Simulation summary

- YAgTe₂ [P3m1]: r2SCAN+rVV10 energy above hull 31 meV/atom, cohesive energy 4.18 eV/atom, density 5.99 g/cm³, formation energy with spin-orbit coupling -1.043 eV/atom [lab value: density = 6.6 g/cm³ (trigonal, CuScS2 type, X-ray)]
- Fe₂RhMn₃Ni₂ [R3m]: r2SCAN net moment 2.34 μB per atom
- SrMgP3O2N5 [P21/c], O on N's site, site 4e at 0.32 0.02 0.7, in the growth that favours it most: r2SCAN with HSE06 band edges formation energy with Fermi level at valence band top (charge 0) 1.99 eV, formation energy with Fermi level at valence band top (charge -1) 4.86 eV
- K₂LiAlH₆ [R3̄m]: r2SCAN percent change of axes for 1 percent of volume (a) 0.34, percent change of axes for 1 percent of volume (c) 0.33
- Ca₂Mo₃O₈ [P1̄]: r2SCAN+U energy above hull 46 meV/atom, density 4.72 g/cm³
- P6422 TaSi2(10-10) on I-42d CuGaSe2(110): r2SCAN+rVV10 shortest distance across 2.25 Å, interface dipole -0.89 eV
- ordered GaSb₀.₇₅As₀.₂₅ [P4̄3m], As antisite on the Sb site (As_Sb), under the most favorable growth conditions for the defect: r2SCAN+rVV10 with HSE06 band edges formation energy with Fermi level in mid gap 0.01 eV
- Cu₂InGaO₄ [P3̄m1]: r2SCAN + SOC (remark: The undoped crystal's own electrons and holes change the coefficient by 10 μV/K or more up to 10¹⁸ per cm³ at 600 K and up to 10¹⁹ at 900 K, and the second set's often at heavier doping and lower temperature too. Those values, of which some even have their sign reversed, hang on the gap, and on giving electrons and holes the same relaxation time. r2SCAN usually makes a gap too narrow. HSE06 gives these bands a gap of 1.86 eV) undoped Seebeck coefficient with scattering by density of states (600 K) -624 μV/K, undoped Seebeck coefficient with scattering by density of states (900 K) -411 μV/K
- KAgBaCl₄ [P2₁/m]: HSE06 theoretical least direct gap 4.69 eV, theoretical band gap with spin-orbit coupling 4.63 eV
- ilmenite NiTiO₃ [R3̄]: r2SCAN net moment 0.00 μB per atom [lab value: saturation moment per atom = 0.446 μB (in a saturating field, 1.5 K, pulsed-field magnetisation)]
- (Gd₀.₆₂₅La₀.₃₇₅)₂Sn₂O₇ [Fd3̄m], disordered solid solution: r2SCAN density 7.31 g/cm³, volume above Vegard's law 0.0 %
- Al2TeO6 [P42/mnm]: r2SCAN electron density of states mass 0.46 m_e, effective density of conduction states at 300 K 7.9e+18 per cm³, distance to the next conduction band 0.75 eV, hole mass 1.4 m_e, hole density of states mass 1.4 m_e, effective density of valence states at 300 K 4e+19 per cm³
- LaOsAl4 [Pmma]: PBEsol volume 19.0 Å³ per atom
- eulytine (Bi₄Si₃O₁₂), Ti on the Bi site (Ti_Bi), sublattice concentration 1/8: AM05 (remark: doubtful: it includes the strain energy of another functional's geometry) substitution energy -2.32 eV
- CsBS₃O₁₁ [P2₁/c]: r2SCAN bulk over shear modulus 1.83, longitudinal sound speed 2.78 km/s, transverse sound speed 1.57 km/s, mean sound speed 1.74 km/s, Debye temperature 208 K, minimum lattice thermal conductivity 0.53 W/(m K)
- Na₂FeF₅ [C2/c]: r2SCAN+U shifted to the HSE06 gap onset of direct absorption at 1 per μm 5.77 eV, theoretical onset above band gap 0.80 eV, onset of direct absorption at 10 per μm 5.82 eV, direct absorption at 589 nm 0.00 per μm, efficiency of an ideal solar cell 0.5 μm thick by direct absorption 0.0 %